Mg3NF3 [No. 221], +2.4% biaxial strain in (111), no Poisson relaxation | GLLB-SC | theoretical electronic band gap: 6.65 eV
TaReCoGe [No. 216] | r2SCAN | theoretical electronic band gap: 0.00 eV
Sr2Ca9O11 [P-1] | GW (G₀W₀@r²SCAN) | theoretical electronic band gap: 6.28 eV
TlSeCN [No. 129] | HSE06 | theoretical electronic band gap: 1.90 eV
ScHf2Cl7 [No. 149] | HSE06 | theoretical electronic band gap: 0.37 eV
HgAl2O4 [No. 82] | PBE | theoretical electronic band gap: 1.48 eV
Fe2SeTe [No. 129], +3% strain applied along the [110] axis | PBE+D3(BJ) | theoretical electronic band gap: 0.00 eV
D022 NbAl3 | PW91 | theoretical electronic band gap: 0.00 eV; vs experiment: NbAl3 (phase not stated): band gap 0 eV (metallic, no gap)
BaI4 [No. 14] | HSE06 | theoretical electronic band gap: 2.20 eV
KBaP [No. 189] | HSE06 | theoretical electronic band gap: 1.31 eV
IrSi2 [Fm-3m], -1.2% uniaxial strain along [001] | WC | theoretical electronic band gap: 0.00 eV
PaPtSi [No. 187] | PBE | theoretical electronic band gap: 0.00 eV
LiMoO3(OH)·H2O [No. 4] | r²SCAN+rVV10 | theoretical electronic band gap: 2.88 eV
BaC4O4 [No. 140] | HSE06 | theoretical electronic band gap: 4.18 eV
Ge3Si2Te5 [No. 8] | r2SCAN | theoretical electronic band gap: 0.31 eV
fluorite-type NbH2 | PBE | theoretical electronic band gap: 0.00 eV
InSe [C2/m] | vdW-DF3-opt2 | theoretical electronic band gap: 0.96 eV; vs experiment: InSe (γ (InSe-I)): band gap 1.27 eV (298 K)
RbYS2 [R-3m], -0.8% biaxial strain in the (0001) plane | HSE06@PBE | theoretical electronic band gap: 3.27 eV; vs experiment: RbYS2 (R-3m): band gap 4.04 eV (doped, band edge in photoluminescence excitation)
zinc-blende ZnS [F-43m], +2.4% biaxial strain in the (001) plane, other dimensions held | GW (G₀W₀@PBE) | theoretical electronic band gap: 3.09 eV; vs experiment: unstrained ZnS (β, zincblende, F-43m): band gap 3.84 eV
rock-salt BaS | GW (G₀W₀@PBEsol) | theoretical electronic band gap: 3.30 eV; vs experiment: band gap 3.8 eV (rock salt, indirect)
RbAcS2 [No. 166] | HSE06 | theoretical electronic band gap: 3.77 eV
BiCl3 [No. 2] | HSE06+D3 | theoretical electronic band gap: 4.05 eV
β-Ga2O3 [C2/m], (100) surface, 5.9 Å film | HSE06@PBE | theoretical electronic band gap: 4.16 eV; vs experiment: bulk Ga2O3 (β, C2/m): optical gap 4.7 eV (single crystal, (100) face, UV transmission)
RbTl3Br4 [No. 229] | r²SCAN+rVV10 | theoretical electronic band gap: 2.31 eV